{"compound": "AcScSO6", "space_group": "P312", "method": "r2SCAN", "min. optical phonon freq. at Γ (imag. as negative) [cm-1]": 70.26, "average ε_∞": 3.708, "mean long-wavelength refractive index": 1.926, "optical birefringence (extraordinary minus ordinary)": -0.084}
{"compound": "SrPbP", "space_group": "P4/nmm", "method": "optB88-vdW", "min. optical phonon freq. at Γ (imag. as negative) [cm-1]": 35.16}
{"compound": "KNa2CuO2", "space_group": "I4/mmm", "method": "PBEsol", "min. optical phonon freq. at Γ (imag. as negative) [cm-1]": 92.29, "average ε_∞": 3.503, "mean long-wavelength refractive index": 1.872, "optical birefringence (extraordinary minus ordinary)": 0.083}
{"compound": "WPd3", "space_group": "P63/mmc", "method": "PBEsol", "min. optical phonon freq. at Γ (imag. as negative) [cm-1]": 100.8}
{"compound": "BaInGa3", "space_group": "I-4m2", "system": "+1% biaxial strain parallel to (001)", "method": "PET-MAD-S 1.6 (machine-learned potential)", "min. optical phonon freq. at Γ (imag. as negative) [cm-1]": 61.80}
{"compound": "cubic InP", "space_group": "F-43m", "system": "+1% biaxial strain parallel to (110)", "method": "LDA+SOC", "min. optical phonon freq. at Γ (imag. as negative) [cm-1]": 296.7}
{"compound": "VSe2", "space_group": "P42/mnm", "method": "r2SCAN", "remark": "doubtful: it relaxed to a cell whose proportions differ from the given one's by over 8%", "min. optical phonon freq. at Γ (imag. as negative) [cm-1]": 37.62}
{"compound": "Cs2SrI3Cl", "space_group": "Immm", "system": "in the Cs2CaI3Cl lattice", "method": "r²SCAN+D4", "min. optical phonon freq. at Γ (imag. as negative) [cm-1]": -37.54, "average ε_∞": 2.923, "mean long-wavelength refractive index": 1.710}
{"compound": "MgHf2Rh", "space_group": "P4mm", "system": "at p = 6 GPa", "method": "PBEsol", "min. optical phonon freq. at Γ (imag. as negative) [cm-1]": 123.2}
{"compound": "Sc5PdGa4", "space_group": "P4/mmm", "method": "PBEsol", "min. optical phonon freq. at Γ (imag. as negative) [cm-1]": 67.11}
{"compound": "Ga2Al2P3Sb", "space_group": "R3m", "system": "shear strain of +6.75% between the [0001] and [1-100] directions", "method": "MACE-MPA-0 (machine-learned potential)", "min. optical phonon freq. at Γ (imag. as negative) [cm-1]": 47.99}
{"compound": "Pb2Cd3SnS6", "space_group": "P3m1", "method": "PET-OMAD-S (machine-learned potential)", "min. optical phonon freq. at Γ (imag. as negative) [cm-1]": 34.59}
{"compound": "ZrSnO4", "space_group": "Cmmm", "system": "at p = 4 GPa", "method": "rigid-ion Morse (force field)", "min. optical phonon freq. at Γ (imag. as negative) [cm-1]": 143.7}
{"compound": "CoIr3Sb4Te4", "space_group": "R3", "system": "+2.4% biaxial strain in the (0001) plane", "method": "PBEsol", "min. optical phonon freq. at Γ (imag. as negative) [cm-1]": 86.88}
{"compound": "Cu2InMnSe4", "space_group": "I-42m", "method": "PBEsol", "min. optical phonon freq. at Γ (imag. as negative) [cm-1]": 57.37}
{"compound": "tetradymite-type Bi2Se2Te", "system": "at p = 1.5 GPa", "observed": "Bi2Se2Te (R-3m): thermal conductivity 1.45 W/(m K) (n-type), thermal conductivity 1.45 W/(m K) (n-type, conductivity 8.3e4 S/m)", "method": "r²SCAN+D3(BJ)", "min. optical phonon freq. at Γ (imag. as negative) [cm-1]": 45.26, "Tr(κ_L)/3 at 300 K [W/(m K)]": 2.204, "phonon thermal conductivity perpendicular to the c-axis at 300 K [W/(m K)]": 2.589, "lattice thermal conductivity κ_L along c at 300 K [W/(m K)]": 1.436, "direction-averaged lattice contribution to the thermal conductivity at 300 K with every element isotopically pure [W/(m K)]": 2.217}
{"compound": "NaAgHgGeSSe3", "space_group": "P1", "system": "+1% biaxial strain parallel to (010)", "method": "r2SCAN", "min. optical phonon freq. at Γ (imag. as negative) [cm-1]": 24.47}
{"compound": "K2TaNbO6", "space_group": "Imm2", "system": "+1% biaxial strain in the (010) plane", "observed": "KTa0.5Nb0.5O3 (alloy): refractive index 2.275 (film, at 488 nm)", "method": "r2SCAN", "min. optical phonon freq. at Γ (imag. as negative) [cm-1]": 121.4, "average ε_∞": 4.747, "mean long-wavelength refractive index": 2.179}
{"compound": "Fr2CsK3Cl6", "space_group": "C2/m", "method": "r2SCAN", "min. optical phonon freq. at Γ (imag. as negative) [cm-1]": 36.92, "average ε_∞": 2.357, "mean long-wavelength refractive index": 1.535}
{"compound": "SbScF6", "space_group": "R-3", "method": "WC", "min. optical phonon freq. at Γ (imag. as negative) [cm-1]": 91.47}
{"compound": "spinel ZnGa2O4", "space_group": "Fd-3m", "observed": "thermal conductivity 22.1 W/(m K) (single crystal, 295 K, laser flash diffusivity)", "method": "r2SCAN", "min. optical phonon freq. at Γ (imag. as negative) [cm-1]": 133.6, "Tr(κ_L)/3 at 300 K [W/(m K)]": 24.14, "direction-averaged lattice contribution to the thermal conductivity at 300 K with every element isotopically pure [W/(m K)]": 24.54}
{"compound": "Ca3PN3", "space_group": "P4/mmm", "system": "in the Ca3BN3 lattice", "method": "HSEsol", "min. optical phonon freq. at Γ (imag. as negative) [cm-1]": -642.6}
{"compound": "CdI2-type VI2", "space_group": "P-3m1", "system": "+3% axial strain in the [1-100] direction", "method": "rVV10", "min. optical phonon freq. at Γ (imag. as negative) [cm-1]": 86.25}
{"compound": "Ca2CuO3", "space_group": "Immm", "system": "-2% biaxial strain parallel to (100)", "method": "PBEsol", "min. optical phonon freq. at Γ (imag. as negative) [cm-1]": 169.6}